Computed values

When Sc2Ac3AsS6 (space group Cmc21) is calculated with r²SCAN+rVV10, the E_form is -2.3 eV/atom. We ran r²SCAN on Sr5CaAg6 (space group Immm) and found that its ρλ product along the least favorable axis is 13.2 ×10⁻¹⁶ Ω m². We ran r²SCAN+D3(BJ) on C3H5NS2 (space group P-1) and found that its atomic volume is 11 Å3/atom. Experimentally, it has a volume of 11.34 Å³/atom (120 K, diffraction). We ran r²SCAN on Ru4TiSc3 (space group Im-3m) and found that its density ρ is 7.72 g/cm³, its energy above the convex hull of competing phases is 21 meV/atom and its electronic DOS g(E_F) is 0.66 per eV per atom. When Zn2SiO4 (zinc silicate) (space group I-42m) is calculated with r²SCAN, the m*_DOS (electrons) is 0.37 m₀, the N_c at room temperature is 5.7e+18 cm^-3, the CB1–CB2 separation is 4.11 eV, the effective mass of holes is 2.0 m₀, the effective hole mass for density of states calculations is 3.2 m₀ and the N_V (300 K) is 1.4e+20 cm^-3. We ran HSE06 on Al5FeMn4 (space group P4/mmm) and found that its density of states within about 0.2 eV of the Fermi energy is 0.340 states/eV per atom, its DOS spin polarization near E_F is -32.13 % and its highest spin magnetic moment among all atomic sites is 3.492 μ_B. When SrPdP (space group P63/mmc) is calculated with r²SCAN, the number of electrons in occupied 4d states per Pd atom is 9.4, the barycentre of the filled part of the Pd 4d band referenced to the Fermi energy is -3.05 eV, the number of electrons in occupied 3p states per P atom is 4.3 and the barycentre of the filled part of the P 3p band referenced to the Fermi energy is -2.61 eV. We ran HSE06 with spin–orbit coupling on the interface of Al0.75Ga0.25Sb with GaAs0.25Sb0.75, (001) orientation, at the in-plane lattice constant of InAs0.625P0.375 and found that its E_c(second layer) - E_c(first layer) is -0.504 eV, its E_v(first layer) - E_v(second layer) is -0.148 eV, its calculated bandgap of the first layer is 1.191 eV and its calculated bandgap of the second layer is 0.539 eV. When Hf2BTe (space group R-3m) is calculated with r²SCAN, the unscreened free-electron (Drude) plasma energy is 4.19 eV, the minimum Drude plasma frequency over polarization directions is 1.61 eV, the position of the lowest plasmon resonance is 18.49 eV, the fraction of incident sunlight absorbed by an opaque specimen is 54 %, the T_vis of a 10 nm film is 37 % and the hyperbolic window width is 0.54 eV. When Mn13Tb10C18 (space group I-43m) is calculated with r²SCAN, the average partial charge on terbium by Bader partitioning is 1.76 e, the average partial charge on manganese by Bader partitioning is 0.59 e and the average partial charge on carbon by Bader partitioning is -1.41 e. We ran r²SCAN on SrGa12O19 (space group P63mc) and found that its number of electrons in occupied 4s states per Ga atom is 0.5, its centre of gravity of the occupied Ga 4s states with respect to the top of the valence band is -5.88 eV, its number of electrons in occupied 4p states per Ga atom is 0.7, its centre of gravity of the occupied Ga 4p states with respect to the top of the valence band is -3.73 eV, its number of electrons in occupied 2p states per O atom is 5.0 and its centre of gravity of the occupied O 2p states with respect to the top of the valence band is -2.60 eV. When Co4Hf3Sc (space group Pmmm) is calculated with r²SCAN with spin–orbit coupling, the E_MAE is 0.010 meV per magnetic atom and the μ₀M_spin is 0.29 T. When SnHgAg2Te3S (space group Cm) is calculated with r²SCAN+rVV10, the maximum electron or hole effective mass over all directions is 1.52 m₀. When ZnBa6N2 (space group C2/m) is calculated with r²SCAN+rVV10, the net magnetic moment μ is 0.0 μB/atom. When FeHfGe2 (space group P4/nmm) is calculated with r²SCAN, the partial DOS of Hf 5d states at E_F per eV and Hf atom is 0.50, the partial DOS of Fe 3d states at E_F per eV and Fe atom is 0.50, the partial DOS of Ge 4s states at E_F per eV and Ge atom is 0.015 and the partial DOS of Ge 4p states at E_F per eV and Ge atom is 0.21. When BaZrF6 (barium hexafluorozirconate) (space group R-3) is calculated with r²SCAN, the conduction-band effective mass is 5.30 m₀. We ran r²SCAN+rVV10 on TiCu2RbCsO4 (space group Ima2) and found that its net magnetic moment μ is 0.0 μB/atom. When IrPdSe6 (space group P-1) is calculated with r²SCAN+rVV10, the average atomic basin volume of palladium from Bader analysis is 20.5 Å^3, the average atomic basin volume of iridium from Bader analysis is 17.0 Å^3 and the average atomic basin volume of selenium from Bader analysis is 24.6 Å^3. We ran PBEsol+DMFT on AlPd2Y (space group P63/mmc) ((0001) plane strained biaxially by -1%) and found that its largest lasting magnetic moment of any d shell in the paramagnetic regime is 0.000 μ_B, its maximum equal-time d-shell moment is 0.719 μ_B and its quasiparticle mass enhancement factor m*/m_b is 1.005. When SnAu2BaS4 (space group I222) is calculated with HSE06, the calculated minimum direct band gap is 1.85 eV. We ran r²SCAN with spin–orbit coupling on hole carriers in IrBaNaH6 (space group F-43m) (remark: The holes are so heavy that they may hop rather than move in bands, which the calculation assumes) and found that its thermoelectric power (TEP) at room temperature with doping of 1e+18 per cubic centimetre is 805 μV K⁻¹, its thermoelectric power (TEP) at room temperature with doping of 1e+19 per cubic centimetre is 606 μV K⁻¹, its thermoelectric power (TEP) at room temperature with doping of 1e+20 per cubic centimetre is 408 μV K⁻¹ and its thermoelectric power (TEP) at room temperature with doping of 1e+21 per cubic centimetre is 209 μV K⁻¹. We ran r²SCAN on CuZnS2O8 (space group P21/c) (temperature: 300 K) and found that its frequency below which phonons contribute 50% of κ_L in 100 nm grains is 70 1/cm and its frequency below which phonons contribute 90% of κ_L in 100 nm grains is 202 1/cm. We ran r²SCAN on YGeF7 (space group P21/c) (temperature: 300 K) and found that its size of cubic forces relative to harmonic forces in per cent for classical thermal motion is 16, its four-phonon scattering as a percentage of all scattering of heat-carrying phonons is 9 and its tunnelling contribution as a percentage of thermal conductivity is 15. When MnLi2Br6 (space group R-3) is calculated with r²SCAN+U+rVV10, the m_e* (∥ ab) is 1.9 m₀ and the electron effective mass along c is 1.9 m₀.